Formula; Symmetry; Case; lab value; Method; Remark; Result
NbNiSi2 (niobium nickel silicide); P4/nmm, No. 129; -; -; r²SCAN; doubtful; ΔE_f -0.6 eV/atom
monoclinic MoTe2; -; -; MoTe2 (P21/m): band gap 0.01 eV (film, 1 layer, Arrhenius fit of resistance near charge neutrality); r2SCAN+rVV10; -; theoretical band gap with SOC 0.00 eV
Ca3InP3 (calcium indium phosphide); Pnma, No. 62; -; -; r²SCAN; -; "dE_g/dP -28.2 meV/GPa; theoretical hydrostatic deformation potential of the gap (dE_g/dlnV) 1.43 eV; theoretical V(∂E_g^dir/∂V) 1.43 eV; B 50.9 GPa"
AgAu3GeSb3; Pm-3m, No. 221; -; -; vdW-DF-C09; doubtful: it includes the strain energy of another functional's geometry; ΔE_f 0.2 eV/atom
Cs2Zn(SO4)2·6H2O; P21/c, No. 14; -; -; r²SCAN; -; "electron effective mass m_e* at 5° from c 0.49 m₀; electron mass in a direction 5° away from the perpendicular to the b–c plane 0.51 m₀; effective electron mass in the b direction 0.52 m₀"
RbK2HoV2O8; P-3m1, No. 164; -; -; HSE; 4f levels left out; theoretical E_gap 5.0 eV
Zn2SiAs2Se; I-4m2; temperature: 300; -; r²SCAN; -; κ_L along c at 300 K (r2SCAN-BTE) 11.84 W/m·K
IrO3; R-3c; (11-20) surface; -; r²SCAN; -; H adsorption energy (r2SCAN) -1.46 eV
intermetallic Rh2Pt3Cu; P4/mmm, No. 123; -; -; r²SCAN; -; "V_zz(Rh) -1.42 ×10²¹ V/m²; EFG asymmetry parameter η at the Rh site 0.00; V_zz(Cu) -0.29 ×10²¹ V/m²; EFG asymmetry parameter η at the Cu site 0.00; unsigned quadrupole coupling constant (QCC) of Cu 1.54 MHz; highest nuclear quadrupole resonance frequency of copper 0.772 MHz"
intermetallic V2Os2Al; I4/mmm, No. 139; -; -; r²SCAN; -; "density of states at the Fermi level with spin-orbit coupling 0.29 per eV per atom; E_coh with spin-orbit coupling 6.24 eV/atom"
La2CoGeO6; R-3, No. 148; -; -; r2SCAN+U; -; theoretical E_gap 3.2 eV
Sr2EuAl; P4mm; -; -; r²SCAN; -; magnetization M 1.9 μB/atom
cotunnite (PbCl2); Pnma, No. 62; -; electronic permittivity 4.5 (square of refractive index), refractive index 2.217 (cotunnite, at 589 nm); GGA-PBEsol; -; "wavenumber of the lowest-lying optical phonon at the Brillouin zone centre (negative if imaginary) 23.98 cm^-1; relative permittivity ε_r (electronic contribution, averaged over directions) 5.195; direction-averaged n(0) 2.279"
intermetallic Pd2ZrGa; Pmmn, No. 59; -; -; r²SCAN; -; "Pd-4d N(E_F) per eV per Pd atom 0.40; Zr-4d N(E_F) per eV per Zr atom 0.96; Ga-4s N(E_F) per eV per Ga atom 0.039; Ga-4p N(E_F) per eV per Ga atom 0.59"
PbBi4Te7 (lead bismuth telluride); P-3m1, No. 164; n-type conduction; -; r2SCAN + spin-orbit coupling; The undoped crystal's own electrons and holes change the coefficient by 10 μV/K or more up to 10¹⁹ per cm³ at 300 K, up to 10¹⁹ at 600 K and up to 10²⁰ at 900 K, and the second set's often at heavier doping and lower temperature too. Those values, of which some even have their sign reversed, hang on the gap, and on giving electrons and holes the same relaxation time. r2SCAN usually makes a gap too narrow. HSE06 gives these bands a gap of 0.07 eV; absolute Seebeck coefficient S(T = 900 K) at doping level N = 1e+20 cm⁻³ -103 μV K⁻¹
HfTi2Zn9; R-3m; -; -; r²SCAN; -; magnetization M 0.0 μB/atom
Au4Si (gold silicide); P4/nmm, No. 129; -; -; GGA-PBEsol; -; N(E) within ~0.2 eV of E_F 0.357 states/eV per atom
La3Ga5HfO14; P321; holes; -; HSE06 + spin-orbit coupling; -; "peak relaxation-time-normalized power factor at 300 K 15 ×10¹⁰ W/(m K² s); peak relaxation-time-normalized power factor at 600 K 17 ×10¹⁰ W/(m K² s); peak relaxation-time-normalized power factor at 900 K 16 ×10¹⁰ W/(m K² s)"
intermetallic Nb2RhAu; P4/mmm, No. 123; -; -; r²SCAN; -; "volume-normalized absorption cross section of a small nanosphere in water (400–700 nm) 13 μm²/μm³; volume-normalized absorption cross section of a small nanosphere in water (700–1350 nm) 3.7 μm²/μm³"
Pd3Au13; Amm2; -; -; r2SCAN+D3(BJ)-ATM; -; N(E) within ~0.4 eV of E_F 0.280 states/eV per atom
pyrochlore La2Hf2O7; Fd-3m; -; -; r²SCAN; -; "mean on-site interatomic force constant (IFC) for La 187 N/m; mean on-site interatomic force constant (IFC) for Hf 344 N/m; mean on-site interatomic force constant (IFC) for O 178 N/m"
CaMg2Sb2; P-3m1; (0001) surface, ending in Mg over Sb; -; r2SCAN+rVV10; -; change in distance of the outermost Mg atoms from the slab midplane on relaxation -0.23 Å
Na5SiP3; P21/c, No. 14; -; -; r²SCAN; -; "hull distance 0.0 meV/atom; atomisation energy per atom 2.79 eV/atom; density ρ 2.09 g cm⁻³"
intermetallic La3Cu4Au2; C2/m, No. 12; -; -; r²SCAN; -; "reflectance (λ = 450 nm) 44 %; reflectance (λ = 550 nm) 52 %; reflectance (λ = 633 nm) 75 %; reflectance (λ = 650 nm) 77 %"
WNb3Si3Ge; Pm, No. 6; -; -; PET-OMat-S (machine-learned potential); -; wavenumber of the lowest-lying optical phonon at the Brillouin zone centre (negative if imaginary) 64.15 cm^-1
MgNi2IrO6 (magnesium nickel iridium oxide); R3, No. 146; -; -; r²SCAN; doubtful; maximum local spin moment 1.370 μB
Sc5Si3 (scandium silicide); P63/mcm, No. 193; -; formation enthalpy -719.1 kJ/mol, or -0.9316 eV/atom (solute-solvent drop calorimetry at 1473 K); r²SCAN; -; ΔE_f -0.8 eV/atom
Ba2AsSe3Br; Pnma, No. 62; Br monovacancy, at the chemical potential limit most favorable to the defect; -; r2SCAN+rVV10 with HSE06 band edges; further charges may be stable; energy of defect formation with the Fermi level at the gap centre 1.50 eV
ZnNiPdO4; Imma; -; -; r2SCAN+U; -; "ratio of bulk modulus to shear modulus 2.86; speed of longitudinal sound waves 6.31 km/s; speed of sound (transverse waves) 3.08 km/s; average speed of sound 3.46 km/s; Debye temperature 466 K; minimum lattice contribution to the thermal conductivity 1.4 W/m·K"
As2S3; R-3m, No. 166; -; -; r2SCAN+rVV10; -; "in-plane (ab) hole effective mass 0.55 m₀; effective hole mass along the crystallographic c axis 0.57 m₀"
intermetallic MgPdZn4; F-43m, No. 216; -; -; r²SCAN; -; g(E_F) 0.18 per eV per atom
intermetallic PdPtCu; I4mm, No. 107; -; -; r²SCAN; -; density of states at the Fermi level with spin-orbit coupling 0.95 per eV per atom